HSE06 predicts that trigonal BaAgRhF₆ (barium silver rhodium fluoride) [P312, trigonal] has a computed electronic band gap of 4.4 eV.
HSE06 predicts that tetragonal intermetallic Sr₂Rh₃AuBi₄ [P4̄m2, tetragonal] has a computed electronic band gap of 0.0 eV.
TPSSh gives monoclinic Y₃Sc₂InN₆ (yttrium scandium indium nitride) [C2/m, monoclinic] a computed electronic band gap of 1.3 eV.
HSE06 gives ScBO2Se [Cmc21] a computed electronic band gap of 2.5 eV.
GW (G₀W₀@r2SCAN) predicts that GaAlS3 [Cc] (start: r²SCAN) has a computed electronic band gap of 3.9 eV.
vdW-DF-C09 gives AlB2-type TaB₂ [P6/mmm, hexagonal] a computed electronic band gap of 0.0 eV. In the lab, it shows a band gap of 0 eV (metallic, no gap).
HSEsol+SOC gives the rhombohedral InAlPSb(112̄0) surface [R3m, rhombohedral] (slab thickness = 4.2 Å) a computed electronic band gap of 2.2 eV.
HSE06 gives tetragonal AgBiOSe [P4/nmm, tetragonal] ((110)-plane biaxial strain: +3%, cell clamped out of plane) a computed electronic band gap of 0.9 eV. In experiments on unstrained AgBiOSe (P4/nmm), the band gap is 0.95 eV (powder, diffuse reflectance).
DD-r2SCANH with spin-orbit coupling gives Cs2SnTe2Se [C2/m] a computed electronic band gap of 2.9 eV.
TASK gives delta-GeS2 [I41/acd] a computed electronic band gap of 3.2 eV. In experiments on GeS2 (amorphous), the optical gap is 3.07 eV.